Computed values

Crystal & Space group & System & Method & Remark & Result & lab value \\
\hline
HfVCu2Ge4 & P4mm & - & r2SCAN & - & density of states at the Fermi energy including spin-orbit interaction 0.21 per eV per atom & - \\
perite (BiClO$_{2}$Pb) & - & - & LAK & - & average volume per atom 21 Å^3/atom & volume 19.49 Å³/atom (diffraction) \\
Ba$_{6}$Ni$_{5}$O$_{15}$ & R32 & temperature: 300 & HSE06 & without scattering by spins & HSE06 BTE lattice thermal conductivity κ$_{L}$ in the best-conducting direction at room temperature 2.75 W/m·K; average lattice thermal conductivity without isotope scattering at room temperature from the Boltzmann transport equation using HSE06 2.15 W/m·K; BTE-calculated a-axis lattice thermal conductivity κ$_{L}$ at room temperature at the HSE06 level 1.84 W/m·K; HSE06-BTE κ$_{l}$ ∥ b at room temperature 1.84 W/m·K; κ$_{L}$ along c at room temperature (HSE06, phonon BTE) 2.75 W/m·K & - \\
IrPt$_{2}$Zn$_{4}$ & Cmmm & - & r2SCAN & - & partial DOS of Ir 5d states at E$_{F}$ per eV and Ir atom 0.61; partial DOS of Pt 5d states at E$_{F}$ per eV and Pt atom 0.18; partial DOS of Zn 3d states at E$_{F}$ per eV and Zn atom 0.011 & - \\
Ca$_{2}$Ga$_{2}$Pd$_{3}$ & C2/m & - & r2SCAN & metallic, and in good metals electrons carry most of the heat & K/G 2.47; longitudinal sound velocity 4.12 km/s; sound velocity v$_{T}$ (shear mode) 2.11 km/s; Debye-averaged speed of sound 2.37 km/s; θ$_{D}$ 262 K; minimum lattice thermal conductivity 0.64 W/m·K & - \\
ordered Hf$_{0.5}$Zr$_{0.5}$O$_{2}$ & P2$_{1}$/c & - & r2SCAN & - & ΔE (vs. P$\bar{4}$m2 phase) 10.39 meV/atom & - \\
monoclinic HfO$_{2}$ & P2$_{1}$/c & at 2 GPa & r2SCAN & - & arithmetic mean of the Voigt and Reuss shear moduli 108.8 GPa; Young's modulus (Voigt–Reuss–Hill average) 277.5 GPa; isotropic Poisson ratio (VRH) 0.276; v$_{L}$ (polycrystal) 5.827 km/s; v$_{t}$ (polycrystal) 3.242 km/s & HfO2 (P21/c) at ambient pressure: shear modulus 109.2 GPa (powder, sonic resonance at room temperature); HfO2 (monoclinic, P21/c) at ambient pressure: Young's modulus 240 GPa (298 K); HfO2 (phase not stated) at ambient pressure: Poisson's ratio 0.2 \\
Cl$_{6}$InSc & C2 & - & r2SCAN & - & r2SCAN gap without SOC 3.88 eV & - \\